According to r²SCAN+rVV10 with HSE06 band edges, a vacant beryllium site in orthorhombic Hg2BeTe3 (Cmc21, no. 36) (remark: further charges may be stable) has a charge-state transition level (0/2−) referenced to the VBM of 0.24 eV and a charge-state transition level (0/2−) under the CBM of 0.98 eV.
According to DFT (PBEsol), cubic antiperovskite Li3SeF has a volume per atom of 12 Å³ per atom.
According to DFT (r2SCAN), rhombohedral Ca4InGa2 (R-3m, no. 166) has a per-atom electron population of the occupied In(5s) states of 1.6, a mean energy of the filled indium 5s states measured from the Fermi level of -5.24 eV, a per-atom electron population of the occupied In(5p) states of 2.5, a mean energy of the filled indium 5p states measured from the Fermi level of -1.80 eV, a per-atom electron population of the occupied Ga(4s) states of 1.6 and a mean energy of the filled gallium 4s states measured from the Fermi level of -5.74 eV.
At the r²SCAN shifted to the HSE06 gap level, monoclinic Li3SnSiO4(BO3) (P21/m, no. 11) shows a refractive index along the b axis at 589 nm of 1.64, an index of refraction at 24° to the a-axis for a wavelength of 589 nm of 1.65 and a refractive index at 17° from [001] at a wavelength of 589 nm of 1.70.
At the hybrid DFT (HSE06) level, trigonal Dy2O2(O2) (P-3m1, no. 164) (remark: 4f levels left out) shows a calculated direct band gap of 4.99 eV and a calculated SOC-corrected band gap of 4.72 eV.
According to DFT (r2SCAN), monoclinic Ir2Zn3Ga (C2/c, no. 15) has an Ir–Ga nearest-neighbor distance of 2.50 Å and an Ir–Zn nearest-neighbor distance of 2.53 Å.
At the DFT (r2SCAN) level, LaP5 (P21/m) (at 600 K) shows a median phonon group velocity (heat-carrying modes, minimum-κ direction) of 1.2 km/s and a median τ_ph (heat carriers, lowest-κ direction) of 3.6 ps.
At the DFT (r2SCAN) level, orthorhombic Sr4Ru3O10 (Cmce, no. 64) shows a partial DOS of Sr 4d states at E_F per eV and Sr atom of 0.019, a partial DOS of Ru 4d states at E_F per eV and Ru atom of 0.60 and a partial DOS of O 2p states at E_F per eV and O atom of 0.079.
According to DFT (r2SCAN), monoclinic Co4Fe8Te3Se9 (Pm, no. 6) has a net magnetic moment μ of 0.0 μB/atom.
According to r²SCAN+U, orthorhombic BaMnO2Br (Cmcm, no. 63) has a vibrational free energy F_vib at T = 50 K of 47 meV per atom, a vibrational free energy F_vib at T = 100 K of 43 meV per atom, a vibrational free energy F_vib at T = 200 K of 25 meV per atom, a vibrational free energy F_vib at T = 298 K of -2 meV per atom, a vibrational free energy F_vib at T = 600 K of -124 meV per atom and a vibrational free energy F_vib at T = 1000 K of -343 meV per atom.
At the DFT (r2SCAN) level, the 99Ru Mössbauer spectrum of BaRu3O12 (R3c) shows a Ru Mössbauer shift δ (w.r.t. Ru metal) of 0.86 mm/s, a Mössbauer quadrupole coupling of ruthenium of -0.79 mm/s, a Ru-site V_zz of -10.3 ×10²¹ V/m² and an electric field gradient asymmetry η at the ruthenium nucleus of 0.47.
According to SOGGA, monoclinic Li4Bi4SeS3 (Cm, no. 8) has a formation enthalpy of -0.7 eV per atom.
At the r²SCAN shifted to the HSE06 gap level, monoclinic TlAgMoO5 (C2/c, no. 15) shows a refractive index along a* (λ = 589 nm) of 2.14, a refractive index along the b axis at 589 nm of 2.35 and an index of refraction along c at a wavelength of 589 nm of 2.36.
At the r²SCAN+rVV10 with HSE06 band edges level, magnesium replacing scandium in orthorhombic ScInTe3 (Cmc21, no. 36) shows a charge-state transition level (0/1−) referenced to the VBM of 0.03 eV and a charge-state transition level (0/1−) under the CBM of 1.13 eV.
At the DFT (r2SCAN) level, trigonal Tl6Si2O7 (P-3, no. 147) shows a rigidity modulus of 13 GPa and a modulus of elasticity of 31 GPa.
At the r²SCAN+U level, monoclinic Zn2MnO3 (Cc, no. 9) shows a B/G ratio of 4.03, a longitudinal sound velocity of 5.92 km/s, a v_t of 2.56 km/s, an average sound velocity of 2.89 km/s, a Debye temperature θ_D of 373 K and a lower limit of lattice thermal conductivity of 1.2 W/m-K.
According to r²SCAN+rVV10, amorphous SiBKOx (Si:B:K = 63:21:16) (remark: a learned potential made the glass) has an electronic dielectric constant of 2.15 and an ε_s of 4.92.
In the lab, Re2P (Pnma) shows a bulk modulus of 304 GPa (powder). At the PET-OMAD, Reuss's bound at 300 K, on a structure that the potential relaxed and DFT didn't level, orthorhombic Re2P (Pnma, no. 62) shows a compression modulus of 281 GPa.
According to r²SCAN+U, rhombohedral Cr3Rh2O12 (R-3, no. 148) has a formation enthalpy of -1.4 eV per atom.
At the DFT (r2SCAN) level, orthorhombic La3Au2Zn2Ge4 (Immm, no. 71) shows a calculated SOC-corrected band gap of 0.00 eV.
According to r²SCAN+rVV10, CdAs2 (I4122) has an α_V/3 at 300 K of 8.2 ×10⁻⁶ K⁻¹, a mean coefficient of linear thermal expansion from 300 to 1000 K of 8.5 ×10⁻⁶ K⁻¹, a fully quasi-harmonic thermal expansion coefficient at 300 K of 8.5 ×10⁻⁶ K⁻¹, a thermodynamic Gruneisen parameter (300 K) of 0.72, a thermal pressure coefficient at 300 K of 1.1 MPa/K and a relative volume increase due to zero-point motion of 0.32 % of volume.
According to phonons at Γ and the response to a field (r²SCAN), BaGe2As2 (P42mc) (temperature: 300, bands: hse06, carriers: holes, doping: 19) has a static permittivity entered in the AMSET transport calculation of 19.8 and an effective PO phonon energy ħω_PO of 16 meV.
According to DFT (r2SCAN), a (100)-oriented surface of tetragonal BaSr8Ca4 (I4/m, no. 87) (22.1 Å film) has an electron work function of 2.6 eV.
At the r²SCAN+rVV10 and r²SCAN level, Sr4BiNTe (I4mm) shows a C11 of 83.1 GPa, a C12 of 14.4 GPa, a C13 of 28.1 GPa, a C33 of 69.5 GPa, a C44 of 20.2 GPa and a C66 of 31.5 GPa.